Calculated properties

formula  space group  case  functional  remark  result  measured
Cd2GeSiN4  I-4  -  PET-OMAD-S (machine-learned potential)  -  shear modulus (VRH average) 72.74 GPa; E_Hill 190.6 GPa; second-order elastic constant C11 248.3 GPa; second-order elastic constant C12 132.2 GPa; second-order elastic constant C13 139.7 GPa; second-order elastic constant C33 194.9 GPa  -
rhombohedral Mn6NO  No. 148  -  SevenNet-l3i5 (machine-learned potential)  not the ground state  shear modulus (VRH average) 103.3 GPa; E_Hill 254.9 GPa; second-order elastic constant C11 286.1 GPa; second-order elastic constant C12 111.0 GPa; second-order elastic constant C13 78.91 GPa; second-order elastic constant C33 325.9 GPa  -
tetragonal CdBeSi2As4  No. 82  -  MACE-MPA-0 (machine-learned potential)  -  shear modulus (VRH average) 30.17 GPa; E_Hill 79.20 GPa; second-order elastic constant C11 102.0 GPa; second-order elastic constant C12 56.35 GPa; second-order elastic constant C13 55.75 GPa; second-order elastic constant C33 95.11 GPa  -
wurtzite CdS  P63mc  -  r2SCAN  -  shear modulus (VRH average) 16.79 GPa; E_Hill 46.13 GPa; second-order elastic constant C11 84.62 GPa; second-order elastic constant C12 52.50 GPa; second-order elastic constant C13 45.07 GPa; second-order elastic constant C33 93.47 GPa  shear modulus 15 GPa, Young's modulus 45 GPa, C11 83.1 GPa (single crystal, 298 K), C12 54 GPa, C13 51 GPa, C33 93.8 GPa
trigonal MoTaSi2C4  No. 156  -  PET-OMat-S (machine-learned potential)  -  shear modulus (VRH average) 81.62 GPa; E_Hill 215.6 GPa; second-order elastic constant C11 334.6 GPa; second-order elastic constant C12 115.5 GPa; second-order elastic constant C13 122.5 GPa; second-order elastic constant C33 425.6 GPa  -
trigonal TiCsO6Br  No. 149  -  MACE-MPA-0 (machine-learned potential)  -  shear modulus (VRH average) 7.64 GPa; E_Hill 21.38 GPa; second-order elastic constant C11 102.2 GPa; second-order elastic constant C12 69.64 GPa; second-order elastic constant C13 7.80 GPa; second-order elastic constant C33 30.19 GPa  -
rhombohedral CdSr3C4N8  No. 166  -  PBEsol  -  shear modulus (VRH average) 15.47 GPa; E_Hill 43.15 GPa; second-order elastic constant C11 89.58 GPa; second-order elastic constant C12 41.00 GPa; second-order elastic constant C13 55.73 GPa; second-order elastic constant C33 166.5 GPa  -
CaVMnP2  I-4m2  -  PET-OMat-S (machine-learned potential)  -  shear modulus (VRH average) 29.34 GPa; E_Hill 74.56 GPa; second-order elastic constant C11 95.87 GPa; second-order elastic constant C12 45.03 GPa; second-order elastic constant C13 45.21 GPa; second-order elastic constant C33 52.90 GPa  -
orthorhombic Cu2AuCd3Mg2  No. 21  -  SevenNet-l3i5 (machine-learned potential)  -  shear modulus (VRH average) 11.35 GPa; E_Hill 32.46 GPa; Poisson's ratio (Voigt–Reuss–Hill average) 0.430; aggregate compressional wave velocity VP 3.336 km/s; polycrystalline transverse sound velocity 1.172 km/s; Debye temperature ΘD from the average sound velocity 151.8 K  -
trigonal Sn2ZrS6  No. 162  33% unlike-species pairs, P-31m ordering  PET-OMat-S+D3(BJ) (machine-learned potential)  -  shear modulus (VRH average) 24.10 GPa; E_Hill 60.45 GPa; second-order elastic constant C11 129.0 GPa; second-order elastic constant C12 36.65 GPa; second-order elastic constant C13 15.62 GPa; second-order elastic constant C33 40.38 GPa  -
cubic CuMo2Ti  No. 216  -  MACE-MPA-0 (machine-learned potential)  -  shear modulus (VRH average) 40.93 GPa; E_Hill 114.3 GPa; second-order elastic constant C11 201.2 GPa; second-order elastic constant C12 174.3 GPa; second-order elastic constant C44 82.40 GPa; Poisson's ratio (Voigt–Reuss–Hill average) 0.396  -
hexagonal Tl2Pt3Sr  No. 191  -  PET-MAD-S 1.6 (machine-learned potential)  -  shear modulus (VRH average) 36.98 GPa; E_Hill 99.13 GPa; second-order elastic constant C11 134.7 GPa; second-order elastic constant C12 61.28 GPa; second-order elastic constant C13 91.65 GPa; second-order elastic constant C33 225.2 GPa  -
tetragonal Ta5Zr2  No. 139  -  EAM (force field)  -  shear modulus (VRH average) 55.84 GPa; E_Hill 150.4 GPa; second-order elastic constant C11 232.2 GPa; second-order elastic constant C12 141.3 GPa; second-order elastic constant C13 140.0 GPa; second-order elastic constant C33 178.2 GPa  -
trigonal VMoTi2N4  No. 156  -  MACE-MPA-0 (machine-learned potential)  -  shear modulus (VRH average) 166.9 GPa; E_Hill 432.4 GPa; second-order elastic constant C11 589.7 GPa; second-order elastic constant C12 218.6 GPa; second-order elastic constant C13 218.4 GPa; second-order elastic constant C33 692.0 GPa  -
orthorhombic ordered In0.8Ga0.2P  No. 44  -  PET-OMAD-S+D3(BJ) (machine-learned potential)  -  shear modulus (VRH average) 32.13 GPa; E_Hill 84.00 GPa; Poisson's ratio (Voigt–Reuss–Hill average) 0.307; empirically predicted hardness HV 4.852 GPa; aggregate compressional wave velocity VP 4.897 km/s; polycrystalline transverse sound velocity 2.583 km/s  -
rhombohedral ScKTe2  No. 166  -  PET-OMat-S (machine-learned potential)  -  shear modulus (VRH average) 17.14 GPa; E_Hill 43.13 GPa; second-order elastic constant C11 56.59 GPa; second-order elastic constant C12 15.31 GPa; second-order elastic constant C13 18.67 GPa; second-order elastic constant C33 48.94 GPa  -
cubic Au3V  No. 221  cell parameters taken from VPt3  HSE06  doubtful  shear modulus (VRH average) 41.07 GPa; E_Hill 115.5 GPa; Poisson's ratio (Voigt–Reuss–Hill average) 0.407; aggregate compressional wave velocity VP 3.816 km/s; polycrystalline transverse sound velocity 1.514 km/s; Debye temperature ΘD from the average sound velocity 207.7 K  -
NaLaIn2Cl6  R3  -  MACE-MPA-0 (machine-learned potential)  -  shear modulus (VRH average) 3.69 GPa; E_Hill 10.21 GPa; second-order elastic constant C11 20.41 GPa; second-order elastic constant C12 15.62 GPa; second-order elastic constant C13 10.00 GPa; second-order elastic constant C33 18.99 GPa  -
triclinic AlPS3Se  No. 1  -  PET-OMat-S+D3(BJ) (machine-learned potential)  -  shear modulus (VRH average) 16.84 GPa; E_Hill 41.89 GPa; Poisson's ratio (Voigt–Reuss–Hill average) 0.244; aggregate compressional wave velocity VP 4.159 km/s; polycrystalline transverse sound velocity 2.421 km/s; Debye temperature ΘD from the average sound velocity 283.4 K  -
cubic Na3SeH  No. 221  -  HSE06  -  shear modulus (VRH average) 22.28 GPa; E_Hill 53.23 GPa; second-order elastic constant C11 60.89 GPa; second-order elastic constant C12 13.15 GPa; second-order elastic constant C44 21.27 GPa; Poisson's ratio (Voigt–Reuss–Hill average) 0.195  -
tetragonal Ba4SbTe2Cl  No. 139  -  r2SCAN  -  shear modulus (VRH average) 16.61 GPa; E_Hill 41.54 GPa; second-order elastic constant C11 71.54 GPa; second-order elastic constant C12 8.74 GPa; second-order elastic constant C13 8.98 GPa  -
tetragonal Al4RuSc5  No. 123  -  PET-MAD-S 1.6 (machine-learned potential)  -  shear modulus (VRH average) 56.18 GPa; E_Hill 137.9 GPa; second-order elastic constant C11 140.6 GPa; second-order elastic constant C12 53.44 GPa; second-order elastic constant C13 66.29 GPa; second-order elastic constant C33 108.7 GPa  -
tetragonal Al4Ni2PtIr  No. 107  -  MACE-MPA-0 (machine-learned potential)  -  shear modulus (VRH average) 49.80 GPa; E_Hill 137.4 GPa; second-order elastic constant C11 289.0 GPa; second-order elastic constant C12 102.7 GPa; second-order elastic constant C13 181.9 GPa; second-order elastic constant C33 196.8 GPa  -
rhombohedral Sn5SSe3Te  No. 160  -  PET-OMat-S (machine-learned potential)  -  shear modulus (VRH average) 9.60 GPa; E_Hill 26.23 GPa; second-order elastic constant C11 66.51 GPa; second-order elastic constant C12 22.29 GPa; second-order elastic constant C13 26.00 GPa; second-order elastic constant C33 32.13 GPa  -
cubic AuMn4Ta  No. 216  -  r2SCAN  doubtful  shear modulus (VRH average) 81.46 GPa; E_Hill 200.0 GPa; second-order elastic constant C11 207.2 GPa; second-order elastic constant C12 79.91 GPa; second-order elastic constant C44 96.09 GPa; Poisson's ratio (Voigt–Reuss–Hill average) 0.228  -
orthorhombic Cu2Ca  No. 74  -  PET-OMat-S (machine-learned potential)  -  shear modulus (VRH average) 25.34 GPa; E_Hill 66.27 GPa; Poisson's ratio (Voigt–Reuss–Hill average) 0.307; aggregate compressional wave velocity VP 4.274 km/s; polycrystalline transverse sound velocity 2.254 km/s; Debye temperature ΘD from the average sound velocity 283.4 K  -
orthorhombic CaBr2  No. 62  -  PBEsol  -  shear modulus (VRH average) 6.46 GPa; E_Hill 16.52 GPa; Poisson's ratio (Voigt–Reuss–Hill average) 0.278; aggregate compressional wave velocity VP 2.499 km/s; polycrystalline transverse sound velocity 1.386 km/s; Debye temperature ΘD from the average sound velocity 143.5 K  -
trigonal Sn4Ni5Co3  No. 156  -  SevenNet-l3i5 (machine-learned potential)  -  shear modulus (VRH average) 13.03 GPa; E_Hill 37.87 GPa; second-order elastic constant C11 190.8 GPa; second-order elastic constant C12 161.8 GPa; second-order elastic constant C13 75.74 GPa; second-order elastic constant C33 211.4 GPa  -
MgSO4  Cmcm  -  PET-OMAD-S (machine-learned potential)  -  shear modulus (VRH average) 51.88 GPa; E_Hill 124.7 GPa; Poisson's ratio (Voigt–Reuss–Hill average) 0.202; aggregate compressional wave velocity VP 6.811 km/s; polycrystalline transverse sound velocity 4.161 km/s; Debye temperature ΘD from the average sound velocity 612.9 K  -
monoclinic Na3Fr2Br2Cl3  No. 8  -  PBEsol  -  shear modulus (VRH average) 8.03 GPa; E_Hill 20.94 GPa; frequency of the highest optical mode at Γ in the computed cell 195.3 cm^-1; ΔE_mix vs. C2/m Fr2Na3Br5 and C2/m Fr2Na3Cl5 2.246 meV per atom; Poisson's ratio (Voigt–Reuss–Hill average) 0.303; aggregate compressional wave velocity VP 2.655 km/s  -
orthorhombic Cu4LaSrSi4  No. 65  -  PET-OMAD-S (machine-learned potential)  -  shear modulus (VRH average) 62.80 GPa; E_Hill 154.8 GPa; frequency of the highest optical mode at Γ in the computed cell 359.7 cm^-1; ΔE_mix vs. I4/mmm SrCu2Si2 and I4/mmm LaCu2Si2 -3.428 meV per atom; Poisson's ratio (Voigt–Reuss–Hill average) 0.233; aggregate compressional wave velocity VP 5.519 km/s  -
trigonal Cu5Pt4Co3  No. 156  cell parameters taken from Co3Ag4Cu5  SevenNet-0 (machine-learned potential)  -  shear modulus (VRH average) 35.59 GPa; E_Hill 98.31 GPa; second-order elastic constant C11 232.4 GPa; second-order elastic constant C12 134.5 GPa; second-order elastic constant C13 81.84 GPa; second-order elastic constant C33 198.3 GPa  -